Calculated properties

Within PBE, Sc3AlN4 (I4/mmm) (+1% biaxial strain in the (001) plane, other dimensions held) is found to have a harmonic average of the effective mass of holes over crystal directions of 0.342 m₀.

KNaO (Fddd) was studied in r2SCAN, where its calculated density equals 2.43 g cm⁻³, its E_hull (compound itself excluded from the hull) equals 55 meV/atom and its atomisation energy per atom equals 2.80 eV/atom.

Within HSE06, PtRb2 (Fm-3m) is found to have a theoretical min. direct gap of 2.34 eV and a calculated density of 4.81 g cm⁻³.

NaTl-type InLi (compare: mixture) was studied in RPBE against the same mixture, where its RPBE formation energy with respect to the mixture of competing phases equals 13 meV/atom.

Within PET-MAD, harmonic (on a structure that the potential relaxed and DFT didn't), α-CsPbI3 (Pm-3m) (element: Cs) is found to have a lowest zone-center optical phonon frequency (MLIP, imaginary shown as negative) of -11 1/cm, a ML-potential frequency of the top Gamma-point phonon excluding the LO shift of 81 1/cm, a MLIP-predicted frequency of the softest cell-doubling mode (negative for an unstable mode) of -25 1/cm, a largest imaginary phonon frequency from a machine-learning potential (given as negative, 0 if none) of -25 1/cm, a maximum phonon frequency (machine-learning potential) of 137 1/cm and a MLIP frequency of the octahedral tilting mode (imaginary modes shown as negative) of -25 1/cm.

BiGaLu2O6 (Cmc21) was studied in r2SCAN, where its net spin moment equals 0.0 μB per atom.

BN (Fmm2) (-3.6% biaxial strain in the (010) plane) was studied in rev-vdW-DF2, where its lowest zone-center optical phonon frequency (negative if imaginary) equals 714.2 1/cm.

LaScSe3 (Pnma) (gap: HSE06, wavelength: 589, thickness: 500) was studied in r2SCAN with independent particles and HSE06's gap, where absorption reaches 1 per μm, where its photon energy at which the absorption coefficient reaches 1 μm⁻¹ equals 2.43 eV.

Ge4O12Zn2Zr (P4/nbm) was studied in r2SCAN, where its calculated density equals 5.35 g cm⁻³, its E_hull (compound itself excluded from the hull) equals 11 meV/atom and its atomisation energy per atom equals 5.16 eV/atom.

bcc Nb (under 4 GPa) was studied in PBEsol, where its density of electronic states g(E) within roughly 0.2 eV on either side of the Fermi level equals 1.490 states/eV per atom and its average v_F equals 5.743 10⁵ m/s.

Within PBEsol, H2Pd2RhSc (I-4m2) is found to have an atomic volume of 11 Å3/atom.

Within LDA, 2H-LiNbS2 (under 12 GPa) is found to have an atomic volume of 14 Å3/atom. Measurements on LiNbS2 (P63/mmc) at ambient pressure find a volume of 15.49 Å³/atom (diffraction).

Within r2SCANh, BaLiNbS4 (I-4) is found to have a net spin moment of 0.0 μB per atom.

Ta3NbO10 (Pmm2) (+1.5% biaxial strain in the (001) plane) was studied in PBE, where its maximum distance from Ta to its first-shell neighbors equals 2.496 Å and its lattice strain perpendicular to the (001) planes equals -0.864 %.

O3PbTi (P4mm) (biaxially strained by +2.25% in the (001) plane) was studied in PBEsol, where its lattice strain perpendicular to the (001) planes equals -4.387 %.

Within PBE, KS2V (I-42d) is found to have a calculated density of 2.38 g cm⁻³, an E_hull (compound itself excluded from the hull) of 124 meV/atom, an atomisation energy per atom of 4.09 eV/atom and a total density of states (TDOS) at E_F of 0.40 per eV per atom.

IrSiTc6 (P-6m2) was studied in r2SCAN, where its net spin moment equals 0.0 μB per atom.

OsAsTe (P21/c) was studied in r2SCAN, where its calculated density equals 10.83 g cm⁻³, its E_hull (compound itself excluded from the hull) equals 83 meV/atom and its atomisation energy per atom equals 4.55 eV/atom. Measurements on it find a density of 10.99 g/cm³ (arsenopyrite type, 298 K, X-ray density).

cubic Rb3Bi (Fm-3m) was studied in r2SCAN+rVV10, where its theoretical energy gap equals 0.6 eV.

A sheet of Ge2SSe (Pm) (1 layer) was studied in rev-vdW-DF2, where its cleavage energy equals 0.5 J m⁻².

MnNSiU (P4/nmm) was studied in r2SCAN+rVV10, where its atomic volume equals 15 Å3/atom.

Within SevenNet-0 (machine-learned potential), CHfNTi (P4/mmm) is found to have a lowest zone-center optical phonon frequency (negative if imaginary) of 155.2 1/cm.

InNa (Fd-3m) (+2.4% biaxial (001) strain at constant perpendicular cell length) was studied in r2SCAN, where its lowest zone-center optical phonon frequency (negative if imaginary) equals 95.27 1/cm, its phonon contribution to the basal-plane electrical resistivity at room temperature equals 27.14 micro-ohm cm, its phonon-induced electrical resistivity in the c direction at room temperature equals 30.78 micro-ohm cm, its electron-phonon mass enhancement parameter λ equals 0.263 and its electronic mean free path at room temperature equals 15.95 nm.

Sn2ClF3 (P213) was studied in r2SCAN, where its calculated density equals 4.57 g cm⁻³, its E_hull (compound itself excluded from the hull) equals -16 meV/atom and its atomisation energy per atom equals 3.86 eV/atom.

Br4Cs2Pd (Cmce) was studied in r2SCAN, where its formation energy per atom equals -1.4 eV/atom.

Within r2SCAN, hcp Li (P63/mmc) (-3% uniaxial strain along [0001]) (remark: doubtful: the k-mesh, or the interpolation on it, may be too coarse) is found to have a strain-induced change in total energy of 2.050 meV/atom and a uniaxial normal stress (compression negative) of -0.567 GPa.

LaP2 (Pnma) was studied in r2SCAN, where its calculated density equals 4.90 g cm⁻³, its E_hull (compound itself excluded from the hull) equals 123 meV/atom, its atomisation energy per atom equals 4.72 eV/atom and its total density of states (TDOS) at E_F equals 0.25 per eV per atom. Experimentally, LaP2 (high-temperature LaAs2 type, Cc) has a density of 4.86 g/cm³ (single crystal).

Within HSE06, CsCuF4 (I4/mcm) is found to have a theoretical energy gap of 3.2 eV.

Li3NbS4 (P-43m) was studied in r2SCAN, where its net spin moment equals 0.0 μB per atom.

Within r2SCAN+rVV10, Cu4Lu3Si4 (Immm) is found to have a V_zz(Cu) of -2.08 10²¹ V/m², an EFG asymmetry parameter η at Cu of 0.55, a zero-field ⁶³Cu NQR line frequency of 5.81 MHz and a ⁶³Cu quadrupole coupling constant of 11.07 MHz.

AsCNaO (R3m) was studied in r2SCAN, where its effective mass of electrons equals 0.67 m₀.

GeMgN2 (P3m1) was studied in PBE, where its polycrystalline shear modulus in the Voigt-Reuss-Hill approximation equals 70.11 GPa, its VRH-averaged elastic modulus E equals 177.8 GPa, its elastic constant C11 equals 233.9 GPa, its elastic constant C12 equals 88.57 GPa, its elastic constant C13 equals 59.31 GPa and its elastic constant C33 equals 267.6 GPa.